## GaNi (Pm-3m, by high-temperature direct synthesis calorimetry)
Measured results
formation enthalpy: -89.7 kJ/mol

## Nd5Ir3 (P4/ncc, powder)
Measured results
formation enthalpy: -477.6 kJ/mol

## Mg(SbO3)2 (P42/mnm, at 298 K, from the Gibbs energy and entropy)
Measured results
formation enthalpy: -1733 kJ/mol